DFT results

r2SCAN+rVV10 with HSE06 band edges predicts that N substituting for Se in monoclinic K2S2SeTh (C2/m, No. 12) (remark: further charges may be stable) has a no. of unpaired e⁻ (charge +2) of 1, a no. of unpaired e⁻ (charge +1) of 0.00 and a no. of unpaired e⁻ (charge -1) of 0.00.

PBEsol predicts that tetragonal Ge2MgPtSr (I-4m2, No. 119) ((001)-plane biaxial strain: +2.25%) has a wavenumber of the lowest-lying optical phonon at the Brillouin zone centre (negative if imaginary) of 61.66 cm^-1.

PBEsol predicts that CrNiSi (Pnma) (spins up-down-up-down) has an a-axis length of 5.635 angstrom, a b-axis length of 3.600 angstrom, a unit-cell edge length c of 6.778 angstrom, a ρ of 6.703 g/cm^3 and a mean nearest-neighbour (NN) spacing of 2.296 angstrom. Experiment gives CrNiSi (Pnma) a = 5.667, b = 3.613, c = 6.887 Å (powder, Guinier X-ray diffraction, on the paper's own axes).

r2SCAN+rVV10 gives Tl3Bi3NpS8 (R-3m) a V/N of 28.2 A^3/atom.

r2SCAN+rVV10 predicts that triclinic C14H13AgF6N5P (P-1, No. 2) has a band gap pressure coefficient of -104 meV/GPa, a computed dE_g/d ln V of 1.60 eV, a computed aV (lowest direct gap) of 1.47 eV and a bulk modulus under hydrostatic loading of 15.5 GPa.

r2SCAN predicts that the (110) surface of MgAl3Si5 (P-43m) has a surface energy γ of 0.85 J/m².

r2SCAN+rVV10 gives monoclinic F10Se2Sr (C2/c, No. 15) a m*e (∥ layers) of 3.4 m_0, an electron DOS mass mde of 3.9 m_0, a Nc at room temperature of 1.9e+20 per cm³, a gap to the next-higher conduction band of 0.08 eV, a valence-band hole effective mass of 3.1 m_0 and an in-plane hole effective mass of 3.9 m_0.

r2SCAN shifted to the HSE06 gap gives orthorhombic O3Sr (Aea2, No. 41) a long-wavelength refractive index of 1.68, a clamped-ion dielectric permittivity ε(∞) of 2.81, an optical constant n at 589 nm of 1.70, a long-wavelength refractive-index anisotropy of 0.074, a birefringence value (Δn) at λ = 589 nm of 0.079 and an Abbe number of 51.